Reported measurements

By experiment, one obtains for WGe2 (MoSi2 type, I4/mmm, Z = 2, W-rich limit of homogeneity range, quenched from 77 kbar synthesis, X-ray powder diffraction) a volume of the unit cell of 92.16 Å³.
Measurements on CsCuBi2S4 (Cmc21, 32 atoms per cell, diffraction) yield a volume of the unit cell of 843.3 Å³.
By experiment, one obtains for CrBr3 (BiI3 type, rhombohedral, R-3, 24 atoms per cell, hexagonal axes) a volume of the unit cell of 617.7 Å³.
By experiment, one obtains for BaAg2SnSe4 (I222, 16 atoms per cell, 298 K, diffraction) a volume of the unit cell of 444.9 Å³.
Measurements on DyAs (NaCl type, Fm-3m, Z = 4) yield a volume of the unit cell of 193.1 Å³.
By experiment, one obtains for C7H7NO6Zn (C2/c, 88 atoms per cell, 296 K, diffraction) a volume of the unit cell of 843.4 Å³.
By experiment, one obtains for ZnGa2O4 (spinel, Fd-3m, 56 atoms per cell, single crystal) a volume of the unit cell of 578.8 Å³.
Measurements on TmInAg2 (Fm-3m, Z = 4, powder) yield a volume of the unit cell of 323.8 Å³.
Measurements on Cs3NdCl6 (Pbcm, Z = 8, diffraction) yield a volume of the unit cell of 2928 Å³.
Measurements on LaCo2AsN (Cmcm, 20 atoms per cell, 300 K, powder X-ray diffraction) yield a volume of the unit cell of 294.7 Å³.
By experiment, one obtains for HfC (NaCl type, Fm-3m, Z = 4, 1163 K) a volume of the unit cell of 100.1 Å³.
By experiment, one obtains for C10H11NTe (P-1, Z = 2, 294 K, diffraction) a volume of the unit cell of 517.2 Å³.
Measurements on EuPdP (Ni2In type, P63/mmc, Z = 2) yield a volume of the unit cell of 121 Å³.
By experiment, one obtains for Li8CeO6 (R-3, hexagonal axes, 45 atoms per cell, X-ray diffraction) a volume of the unit cell of 442 Å³.
Measurements on NaMgF3 (Pnma, 20 atoms per cell, 275 K, diffraction) yield a volume of the unit cell of 225.3 Å³.
By experiment, one obtains for UNi2 (C14, P63/mmc, 12 atoms per cell) a volume of the unit cell of 175.7 Å³.